Calculated properties

DFT-r2SCAN predicts that CsK(H6TeO6)(SO4) in P21/c has a shear modulus of 11.9 GPa, an elastic modulus of 31.5 GPa, a Poisson ratio of 0.32, a ρ of 3.28 g/cm³, a bulk modulus B of 28.5 GPa and a Ranganathan–Ostoja-Starzewski anisotropy index of 1.1.

DFT-r2SCAN gives orthorhombic Fe₂Co₃Al in Cmmm a shear modulus of 123 GPa and an elastic modulus of 307 GPa.

r2SCAN+U predicts that orthorhombic SrV₂O(PO₄)₂ in Pnma has a shear modulus of 45.2 GPa, an elastic modulus of 118 GPa, a Poisson ratio of 0.30, a ρ of 3.73 g/cm³, a bulk modulus B of 91.8 GPa and a Ranganathan–Ostoja-Starzewski anisotropy index of 1.4.

DFT-r2SCAN gives V5Ga3 in I4/mcm a shear modulus of 92.0 GPa, an elastic modulus of 224 GPa, a Poisson ratio of 0.22, a ρ of 6.82 g/cm³, a bulk modulus B of 132 GPa and a Ranganathan–Ostoja-Starzewski anisotropy index of 0.22.

DFT-r2SCAN predicts that tetragonal LuBi₂O₄Br in P4/mmm has a shear modulus of 43.4 GPa, an elastic modulus of 110 GPa, a Poisson ratio of 0.26, a ρ of 8.94 g/cm³, a bulk modulus B of 68.6 GPa and a Ranganathan–Ostoja-Starzewski anisotropy index of 1.5.

r2SCAN+rVV10 gives monoclinic Nd₂BC in C2/m a shear modulus of 26.5 GPa, an elastic modulus of 67.9 GPa, a Poisson ratio of 0.28, a ρ of 5.96 g/cm³, a bulk modulus B of 47.5 GPa and a Ranganathan–Ostoja-Starzewski anisotropy index of 2.9.

DFT-r2SCAN predicts that monoclinic Pt₅Ge in C2/m has a shear modulus of 52.7 GPa, an elastic modulus of 147 GPa, a Poisson ratio of 0.40, a ρ of 18.9 g/cm³, a bulk modulus B of 236 GPa and a Ranganathan–Ostoja-Starzewski anisotropy index of 0.60.

r2SCAN+rVV10 predicts that rhombohedral CaBi₂Se₄ in R3̄m has a shear modulus of 22 GPa and an elastic modulus of 56 GPa.

r2SCAN+rVV10 predicts that C9H9BrCuN5 in P-1 has a shear modulus of 8.9 GPa, an elastic modulus of 23.2 GPa, a Poisson ratio of 0.31, a ρ of 2.10 g/cm³, a bulk modulus B of 13.5 GPa and a Ranganathan–Ostoja-Starzewski anisotropy index of 12.

DFT-r2SCAN gives monoclinic Sr₂Zn₃In in Cm a shear modulus of 23 GPa and an elastic modulus of 57 GPa.

DFT-r2SCAN gives cubic HfPdCuAl in F4̄3m a shear modulus of 42.2 GPa, an elastic modulus of 116 GPa, a Poisson ratio of 0.38, a ρ of 10 g/cm³, a bulk modulus B of 160 GPa and a Ranganathan–Ostoja-Starzewski anisotropy index of 1.5.

DFT-r2SCAN gives ε-VO(PO4) in Cc a shear modulus of 42 GPa and an elastic modulus of 102 GPa.

DFT-r2SCAN predicts that tetragonal Zr₂SnO₂ in I4/mmm has a shear modulus of 42 GPa and an elastic modulus of 113 GPa.

DFT-r2SCAN gives tetragonal ordered CaAg₂Ga₁.₅Al₀.₅ in P4̄m2 a shear modulus of 20.8 GPa, an elastic modulus of 56.6 GPa, a Poisson ratio of 0.36, a ρ of 6.08 g/cm³, a bulk modulus B of 68.5 GPa and a Ranganathan–Ostoja-Starzewski anisotropy index of 0.77.

DFT-r2SCAN predicts that BiGeSbO6 in P-31c has a shear modulus of 74.8 GPa, an elastic modulus of 194 GPa, a Poisson ratio of 0.30, a ρ of 7.23 g/cm³, a bulk modulus B of 153 GPa and a Ranganathan–Ostoja-Starzewski anisotropy index of 0.69.

DFT-r2SCAN predicts that monoclinic TlAsO₃ in P2₁ has a shear modulus of 5 GPa and an elastic modulus of 14 GPa.

DFT-r2SCAN gives tetragonal erbium phosphate in I4₁/amd a shear modulus of 73.2 GPa, an elastic modulus of 191 GPa, a Poisson ratio of 0.30, a ρ of 6.24 g/cm³, a bulk modulus B of 158 GPa and a Ranganathan–Ostoja-Starzewski anisotropy index of 2.7. Experimentally, it has a bulk modulus of 168 GPa.

DFT-r2SCAN gives rhombohedral Sm₂Co₁₅Ga₂ in R3̄m a shear modulus of 57.1 GPa, an elastic modulus of 153 GPa, a Poisson ratio of 0.34, a ρ of 8.87 g/cm³, a bulk modulus B of 157 GPa and a Ranganathan–Ostoja-Starzewski anisotropy index of 0.62.

DFT-r2SCAN predicts that rhombohedral TiNbCN in R3m has a shear modulus of 190 GPa and an elastic modulus of 468 GPa. In the lab, TiNbCN (alloy, Fm-3m) shows a Young's modulus of 460 GPa (sound velocity).

DFT-r2SCAN predicts that monoclinic LaWBO₆ in P2₁ has a shear modulus of 39.6 GPa, an elastic modulus of 106 GPa, a Poisson ratio of 0.34, a ρ of 6.18 g/cm³, a bulk modulus B of 112 GPa and a Ranganathan–Ostoja-Starzewski anisotropy index of 0.70.

DFT-r2SCAN gives lisitsynite (KSi₂BO₆) a shear modulus of 52.4 GPa, an elastic modulus of 122 GPa, a Poisson ratio of 0.17, a ρ of 2.74 g/cm³, a bulk modulus B of 61.0 GPa and a Ranganathan–Ostoja-Starzewski anisotropy index of 0.15.

r2SCAN+rVV10 predicts that NaCl-type barium sulfide has a shear modulus of 27 GPa and an elastic modulus of 67 GPa.

DFT-r2SCAN gives tetragonal Nb₃Ir₄Zn in P4/mmm a shear modulus of 98.8 GPa, an elastic modulus of 263 GPa, a Poisson ratio of 0.33, a ρ of 15.1 g/cm³, a bulk modulus B of 257 GPa and a Ranganathan–Ostoja-Starzewski anisotropy index of 0.34.

DFT-r2SCAN gives cubic TiCo₄Cu in F4̄3m a shear modulus of 64.2 GPa, an elastic modulus of 172 GPa, a Poisson ratio of 0.34, a ρ of 8.01 g/cm³, a bulk modulus B of 177 GPa and a Ranganathan–Ostoja-Starzewski anisotropy index of 0.34.

DFT-r2SCAN gives triclinic InCr₅S₈ in P1 a shear modulus of 38.0 GPa, an elastic modulus of 94.1 GPa, a Poisson ratio of 0.24, a ρ of 4.07 g/cm³, a bulk modulus B of 58.3 GPa and a Ranganathan–Ostoja-Starzewski anisotropy index of 0.32.

DFT-r2SCAN predicts that tetragonal potassium pentafluoroaluminate in P4/mmm has a shear modulus of 18.1 GPa, an elastic modulus of 45.5 GPa, a Poisson ratio of 0.26, a ρ of 2.59 g/cm³, a bulk modulus B of 28.4 GPa and a Ranganathan–Ostoja-Starzewski anisotropy index of 1.7. In experiments on K2AlF5 (K2AlF5-2, orthorhombic Pbcn), the density is 2.959 g/cm³ (single crystal, 293 K, X-ray density, single-crystal X-ray diffraction).

r2SCAN+rVV10 predicts that Ga2SiTe in I-42d has a shear modulus of 36 GPa and an elastic modulus of 89 GPa.

DFT-r2SCAN gives Cs6Cu2Si2Te7Se in Pm a shear modulus of 5 GPa and an elastic modulus of 13 GPa.

DFT-r2SCAN gives rhombohedral SrPdF₆ in R3̄ a shear modulus of 30 GPa and an elastic modulus of 77 GPa.

r2SCAN+rVV10 predicts that monoclinic Ca₂Pt₂Bi₃ in C2/m has a shear modulus of 17.9 GPa, an elastic modulus of 49.6 GPa, a Poisson ratio of 0.38, a ρ of 10.3 g/cm³, a bulk modulus B of 71.1 GPa and a Ranganathan–Ostoja-Starzewski anisotropy index of 0.68.

DFT-r2SCAN predicts that CdZnGe2O6 in R-3 has a shear modulus of 55 GPa and an elastic modulus of 149 GPa.

r2SCAN+U predicts that tetragonal CuCoCrO₄ in P4₁22 has a shear modulus of 79.9 GPa, an elastic modulus of 211 GPa, a Poisson ratio of 0.32, a ρ of 5.86 g/cm³, a bulk modulus B of 185 GPa and a Ranganathan–Ostoja-Starzewski anisotropy index of 0.44.